DFT results

KNiC13NF4 (P1) by r2SCAN+rVV10 (remark: the magnetic order is undecided) => net magnetization 0.11 μ_B/atom
CuLi2O2 (Immm, No. 71) by r2SCAN+U => net magnetization 0.00 μ_B/atom; vs measured: saturation moment per atom 0.198 μB (single crystal, in a saturating field, 1.45 K, pulsed-field magnetization to 60 T)
PdCrO4 (Cmmm), spins up-up-down by DFT-HSE06 => net magnetization 0.11 μ_B/atom
CeSrRbCl6 (P-31c, No. 163) by r2SCAN+U => net magnetization 0.11 μ_B/atom
CsPuMo2O8 (P-3m1) by DFT-r2SCAN => net magnetization 0.42 μ_B/atom
UTe2Cl (Cmcm, No. 63) by r2SCAN+rVV10 => net magnetization 0.00 μ_B/atom
CuIrCoSi (F-43m, No. 216) by DFT-r2SCAN => net magnetization 0.00 μ_B/atom
AgGdRaSe3 (Cmcm, No. 63) by r2SCAN+rVV10 => net magnetization 0.00 μ_B/atom
NbFePb2O6 (Fm-3m, No. 225), +2.4% strain along the [110] axis, no transverse cell relaxation by MVS (remark: not the ground state) => net magnetization 0.50 μ_B/atom
CoPd2 (Immm), (001) surface, 12.1 Å film by DFT-PBEsol => net magnetization 0.91 μ_B/atom
AlCrF6 (P4/mmm, No. 123), ordering with P4/mmm symmetry, 67% of pairs unlike by DFT-HSE06 => net magnetization 0.38 μ_B/atom
MnFeGe2 (P4/mmm), -2.25% biaxial strain in the (100) plane, other dimensions held by DFT (LDA) => net magnetization 0.11 μ_B/atom
Pt6IrRh2 (P-1, No. 2) by DFT-r2SCAN => net magnetization 0.48 μ_B/atom
Sn2Y3La2 (C2/m, No. 12) by DFT-r2SCAN => net magnetization 0.00 μ_B/atom
Cu2MnMgN (P4/mmm, No. 123) by PBEsol+SOC => net magnetization 0.00 μ_B/atom
Mn3FeP4 (Pm) by DFT-r2SCAN => net magnetization 0.00 μ_B/atom
Mo5WSm6O18 (P21, No. 4) by r2SCAN+U (remark: 4f moments left out) => net magnetization 0.00 μ_B/atom
rock-salt ScS (Fm-3m) by r2SCAN+rVV10 => net magnetization 0.00 μ_B/atom
NiFe3P4 (Pm, No. 6) by DFT-r2SCAN => net magnetization 0.20 μ_B/atom
NiCo5Ru (11-20) (R3m, No. 160), thickness t = 5.0 Å by DFT-PBEsol => net magnetization 1.30 μ_B/atom
beta-BeO2H2 by HSE06+D3 => net magnetization 0.00 μ_B/atom
anti-ThCr2Si2-type BiEr2O2 (I4/mmm, No. 139) by MGGAC => net magnetization 1.18 μ_B/atom
MnTe2 (Cmce, No. 64) by rev-vdW-DF2 => net magnetization 0.91 μ_B/atom
Co4CaB (P6/mmm, No. 191) by DFT-r2SCAN => net magnetization 0.00 μ_B/atom